| formula | symmetry | case | functional | remark | result | experiment |
|---|---|---|---|---|---|---|
| Bi$_4$PdRh$_3$Ba$_2$ | No. 115 | - | r2SCAN+rVV10 | - | calculated energy band gap 0.0 eV | - |
| MgMn$_2$B$_2$O$_6$ | No. 148 | - | r2SCAN+U | - | m$_h$* (ab plane) 3.1 m_e; effective mass of holes in the c direction 22 m_e | - |
| PdBaSb$_2$ | No. 11 | neutral B interstitial defect, 32-site supercell, all Δμ = 0 relative to the elemental phases | r2SCAN+SOC | doubtful: it includes the strain energy of another functional's geometry | defect formation energy 3.1 eV | - |
| La$_8$As$_3$PS$_4$ | No. 166 | - | r2SCAN+rVV10 | - | heat of formation -2.2 eV per atom | - |
| AsSe2 | C2 | - | optB86b-vdW | - | heat of formation -0.1 eV per atom | - |
| MgCu$_2$SiTe$_3$S | No. 8 | valence-band holes | r2SCAN + spin-orbit coupling | The undoped crystal's own electrons and holes change the coefficient by 10 μV/K or more up to 10¹⁸ per cm³ at 900 K, and the second set's often at heavier doping and lower temperature too. Those values hang on the gap, and on giving electrons and holes the same relaxation time. r2SCAN usually makes a gap too narrow. HSE06 gives these bands a gap of 1.62 eV | Seebeck coefficient α for a doping density of 1e+18/cm³ at 900 K 677 uV/K; Seebeck coefficient α for a doping density of 1e+19/cm³ at 900 K 497 uV/K; Seebeck coefficient α for a doping density of 1e+20/cm³ at 900 K 309 uV/K; Seebeck coefficient α for a doping density of 1e+21/cm³ at 900 K 154 uV/K | - |
| C$_{20}$H$_{28}$N$_4$NiO$_{14}$ | No. 2 | - | r2SCAN+rVV10 | - | stiffness coefficient c$_{11}$ 28.8 GPa; stiffness coefficient c$_{12}$ 22.5 GPa; stiffness coefficient c$_{13}$ 16.0 GPa; stiffness coefficient c$_{22}$ 70.9 GPa; stiffness coefficient c$_{23}$ 23.0 GPa; stiffness coefficient c$_{33}$ 46.6 GPa | - |
| Zn$_2$HgPd$_5$(114) slab | No. 139 | - | r2SCAN+rVV10 | - | vacuum work function 4.8 eV | - |
| P6/mmm ThIr5(10-10) on P41212 MgAs4(101) | - | - | r2SCAN+rVV10 with HSE06 band edges | this method failed a lab check: a barrier's change between two metals on one substrate | n-SBH 0.78 eV; p-SBH 0.62 eV | - |
| α-AgSbS2 | C2/c | +2.4% biaxial strain in the (100) plane | r2SCAN meta-GGA | - | volume 25 A^3/atom | unstrained AgSbS2 (C2/c): volume 23.17 Å³/atom (diffraction) |
| Zn$_3$Zr$_2$Y | No. 123 | - | r2SCAN meta-GGA | - | CIE L* 79; CIELAB a* -3; color parameter b* 4; C* 5 | - |
| Zn$_3$NiSr$_3$ | No. 12 | - | r2SCAN meta-GGA | - | zz component of the Ni electric-field-gradient tensor in its principal axis system -1.20 ×10²¹ V/m²; η$_Q$(Ni) 0.35; Ni NQCC (absolute value) 4.70 MHz; highest Ni NQR frequency 2.40 MHz | - |